{"compound": "Ba-La-Ag compound BaLa5Ag6", "space_group": "Cmmm", "method": "DFT (r2SCAN)", "interband ε2 (0.5 eV)": 41, "interband ε2 (0.75 eV)": 25, "interband ε2 (1 eV)": 20, "interband ε2 (1.25 eV)": 15, "interband ε2 (1.5 eV)": 12, "interband ε2 (2 eV)": 12}
{"compound": "AgCrSnSe4 (silver chromium tin selenide)", "space_group": "Imma", "system": "at 600 K", "method": "DFT (r2SCAN)", "lattice thermal conductivity (a) [W/(m K)]": 1.4, "lattice thermal conductivity (b) [W/(m K)]": 1.5, "lattice thermal conductivity (c) [W/(m K)]": 1.4}
{"compound": "TaO (tantalum oxide)", "space_group": "R-3m", "system": "at 4 GPa", "method": "hybrid DFT (HSE06)", "calculated band gap [eV]": 0.00}
{"compound": "Cr-Rh-Pd compound CrRhPd6", "space_group": "P4/mmm", "method": "DFT (r2SCAN)", "formation energy [eV/atom]": -0.03}
{"compound": "Sc6PtSe2", "space_group": "P-62m", "method": "DFT (r2SCAN)", "net spin moment (with spin-orbit coupling) [μB per formula unit]": 0.75}
{"compound": "MgMoTeO6", "space_group": "P21212", "method": "r2SCAN+rVV10", "calculated band gap [eV]": 3.32}
{"compound": "Ti5P6 (titanium phosphide)", "space_group": "Cmmm", "method": "DFT-PBEsol", "density of states within about 0.4 eV of the Fermi level [states/eV per atom]": 0.568}
{"compound": "CaCuP", "space_group": "I41md", "method": "DFT (r2SCAN)", "absorption of a small sphere in water (400 to 700 nm) [μm²/μm³]": 12, "absorption of a small sphere in water (700 to 1350 nm) [μm²/μm³]": 0.89}
{"compound": "Sr-Au-Sn compound SrAuSn2", "space_group": "Cmcm", "system": "(1 3 1)-oriented surface, top layer Au, then Sn", "method": "DFT (r2SCAN)", "surface energy [J/m2]": 0.49}
{"compound": "dyscrasite (Ag3Sb)", "space_group": "Pmm2", "method": "DFT (r2SCAN)", "formation energy [eV/atom]": 0.12, "experiment": "formation enthalpy 0.841 kJ/mol (298.15 K, solid-state galvanic cell)"}
{"compound": "Sc5As4S", "space_group": "Immm", "method": "DFT (r2SCAN)", "magnetic moment [μB/atom]": 0.00}
{"compound": "ordered Mg0.25Zn0.75O", "space_group": "Cm", "system": "Mg on the Zn site, site 2a at 0.25 0 0.91, in the growth that favours it most", "method": "r2SCAN with HSE06 band edges", "formation energy with Fermi level at valence band top (charge 0) [eV]": 0.11}
{"compound": "Fe-Ni-Rh compound Fe3Ni2Rh", "space_group": "Cmmm", "method": "DFT (r2SCAN)", "states at the Fermi level per eV per atom of its element (Fe 3d)": 0.91, "states at the Fermi level per eV per atom of its element (Ni 3d)": 0.51, "states at the Fermi level per eV per atom of its element (Rh 4d)": 0.66}
{"compound": "Lu2MgCrO6 (lutetium magnesium chromium oxide)", "space_group": "P-1", "method": "r2SCAN+U", "mean Bader charge (Lu) [e]": 2.20, "mean Bader charge (Mg) [e]": 1.75, "mean Bader charge (Cr) [e]": 2.09, "mean Bader charge (O) [e]": -1.37}
{"compound": "Na-Sr-Hg-Bi compound NaSrHgBi", "space_group": "F-43m", "method": "DFT-PBEsol", "electron effective mass [m_e]": 0.17}
{"compound": "CuAu-type NaBi(2 1 1) surface", "method": "r2SCAN+rVV10", "surface energy [J/m2]": 0.44}